Simulation summary

CdSnAs₂ (R3m) by r²SCAN+rVV10 -> shear modulus 19 GPa, Young's modulus 51 GPa [expt.: CdSnAs2 (I-42d): Young's modulus 75.3 GPa]
B20 RuGe (P213), neutral Ru vacancy, Ru-rich by DFT-r2SCAN -> unrelaxed formation energy 1.24 eV, change of net moment 0.0 μB
Sc₆Cu₇Zn₁₆ (Fm3̄m) by DFT-r2SCAN -> states at the Fermi level 0.37 per eV per atom
CdAs2O6 (P-31m) by DFT-r2SCAN -> nearest neighbours (As–O) 1.83 Å, nearest neighbours (Cd–O) 2.31 Å
Sc5As4Se (I4/m) by DFT-r2SCAN -> density 4.89 g/cm³, energy above competing phases -1 meV/atom, states at Fermi level 0.21 per eV per atom
SbTe₂ (P3̄m1) by r²SCAN+rVV10 -> mean Bader charge (Sb) 0.58 e, mean Bader charge (Te) -0.29 e
Yb₂Zn₁₇ (R3̄m) by anisotropic Eliashberg theory in r²SCAN -> superconducting temperature by anisotropic Eliashberg theory in r2SCAN 0.2 K
CrOSe (C2/m) by DFT-r2SCAN -> bulk modulus 108 GPa
CsSnSb (R3m) by DFT-PBEsol (remark: doubtful: the gap is so narrow that the bands may be inverted) -> electron effective mass 0.12 m_e
La₂Pd₆Al (R3̄m) by DFT-r2SCAN -> interband ε2 (0.5 eV) 24, interband ε2 (0.75 eV) 20, interband ε2 (1 eV) 18, interband ε2 (1.25 eV) 19, interband ε2 (1.5 eV) 15, interband ε2 (2 eV) 16
KSb (P2₁/c) by DFT-r2SCAN -> volume 38.5 Å³/atom [expt.: volume 37.95 Å³/atom (diffraction)]
LaYTa₂O₈ (C2) by MACE-MPA-0 (machine-learned potential) (remark: without LO-TO splitting) -> highest zone-center phonon 774 cm-1
Ni₄Sb (Imma) by DFT-r2SCAN -> nearest neighbours (Ni–Ni) 2.35 Å, nearest neighbours (Ni–Sb) 2.56 Å
Cs₂Pd₃Se₄ (Fmmm) by DFT-HSE06 -> electronic permittivity 6.38, refractive index 2.52, birefringence 0.488, reflectance below the gap 0.187, electronic polarisability 38.9 Å³ per formula unit
Cu₂ZnSiS₂Se₂ (Fmm2) by MACE-MPA-0 (machine-learned potential) -> lowest optical phonon at the zone centre (negative if imaginary) 68.79 cm⁻¹
CoAl2 (Fm-3m) by SCAN -> volume 14.5 Å³/atom